AlPS4 (P-1)
functional: r2SCAN+rVV10
electron effective mass at 13° from the normal to the bc plane: 0.65 m0
conduction-band effective mass at 21° from the c axis: 1.4 m0
electron effective mass me* (17° off the b-axis): 3.4 m0

orthorhombic lanthanum gallate, Cu substituting for Ga, on 1 of 8 sublattice sites
functional: GGA-PBEsol
total spin magnetic moment of the cell: 2 μ_B
largest local magnetic moment (spin contribution): 0.909 μ_B

CuFe3 (No. 123), in the unit cell of Fe3Ir
functional: r²SCAN
magnetic moment per atom: 2.10 μ_B/atom

Sn2CaO3 (No. 62), valence-band holes
functional: r2SCAN + spin-orbit coupling
thermoelectric power (TEP) at 300 K with doping of 1e+18 per cubic centimetre: 606 μV K⁻¹
thermoelectric power (TEP) at 300 K with doping of 1e+19 per cubic centimetre: 408 μV K⁻¹
thermoelectric power (TEP) at 300 K with doping of 1e+20 per cubic centimetre: 216 μV K⁻¹
thermoelectric power (TEP) at 300 K with doping of 1e+21 per cubic centimetre: 67 μV K⁻¹

V2TaKO8 (No. 62)
functional: r²SCAN
bulk modulus: 27 GPa

Mn2CaSb2 (No. 164)
functional: r2SCAN+rVV10
shear elastic modulus: 27.8 GPa
Young's modulus E: 70.0 GPa
Poisson ratio: 0.26
D_calc: 5.03 g/cm³
bulk modulus: 48.3 GPa
universal anisotropy index A^U: 0.41
observed: bulk modulus = 42 GPa (single crystal, single-crystal XRD in a diamond anvil cell below 5.4 GPa)

Ca4BaTe3Se2 (No. 8), (010) plane strained biaxially by -1.2%
functional: HSE06
calculated band-gap energy: 2.37 eV

CuTi5Sb3 (No. 193)
functional: r²SCAN
wavelength at the reflectance minimum: 410 nm
reflectivity at the dip: 38 %